{"compound": "Pb3Sn2Se2Te3", "space_group": "R3m", "method": "TASK", "calculated lowest direct bandgap [eV]": 1.013}
{"compound": "K3AgCl4", "space_group": "Cmmm", "method": "DD-PBE0", "calculated lowest direct bandgap [eV]": 6.614}
{"compound": "SrPdH6", "space_group": "R-3m", "method": "HSE", "calculated lowest direct bandgap [eV]": 3.546, "median of the optical transition energies [eV]": 6.408}
{"compound": "Al2Ga2P3As", "space_group": "P3m1", "method": "HSE", "calculated lowest direct bandgap [eV]": 2.190}
{"compound": "alpha-cristobalite germania", "system": "uniaxial [100] strain of +1%", "method": "WC", "calculated lowest direct bandgap [eV]": 3.539, "expt.": "unstrained GeO2 (rutile, P42/mnm): optical gap = 5.35 eV (direct-allowed transition)"}
{"compound": "Ge3N4", "space_group": "P31c", "system": "+2.4% uniaxial strain along [11-20]", "method": "HLE17", "calculated lowest direct bandgap [eV]": 2.320}
{"compound": "wolframite indium tantalate", "space_group": "P2/c", "system": "under biaxial strain of -1% in the (010) plane", "method": "HSE", "calculated lowest direct bandgap [eV]": 5.541, "median of the optical transition energies [eV]": 9.852}
{"compound": "ScAlN2", "space_group": "C2/m", "system": "on the lattice of GaAlN2", "method": "r2SCAN0", "calculated lowest direct bandgap [eV]": 3.865}
{"compound": "Y6ScGaN8", "space_group": "P2/m", "method": "SOGGA11-X", "calculated lowest direct bandgap [eV]": 3.021, "median of the optical transition energies [eV]": 8.351}
{"compound": "Tl2ZrF6", "space_group": "P-3m1", "method": "WC", "calculated lowest direct bandgap [eV]": 5.042}
{"compound": "Ba3SrC8", "space_group": "C2", "system": "+5.4% shear strain between [100] and [010]", "method": "DD-RSH-CAM+SOC", "calculated lowest direct bandgap [eV]": 4.890}
{"compound": "S (sulphur)", "space_group": "P2_1/c", "system": "under biaxial strain of +2% in the (010) plane", "method": "revM06", "calculated lowest direct bandgap [eV]": 5.090}
{"compound": "BN (boron nitride)", "space_group": "F-43m", "method": "GW (G0W0 from PBE)", "calculated lowest direct bandgap [eV]": 10.93, "expt.": "BN (hexagonal (layered), P63/mmc): smallest direct gap = 6.42 eV (film, 300 K, photocurrent excitation spectroscopy)"}
{"compound": "ordered BCl1.5I1.5", "space_group": "Pm", "system": "3 GPa", "method": "r2SCANh", "calculated lowest direct bandgap [eV]": 3.730}
{"compound": "Cu2HgGeS2Te2", "space_group": "Fmm2", "method": "HSE", "remark": "doubtful", "calculated lowest direct bandgap [eV]": 0.584}
{"compound": "In5GaSe3S3", "space_group": "P3m1", "system": "+0.75% biaxial strain in the (0001) plane", "method": "HSE06+D3(BJ)", "calculated lowest direct bandgap [eV]": 1.211, "strain energy [meV atom⁻¹]": 0.919, "direction-averaged in-plane stress σip (positive for tension) [GPa]": 0.747}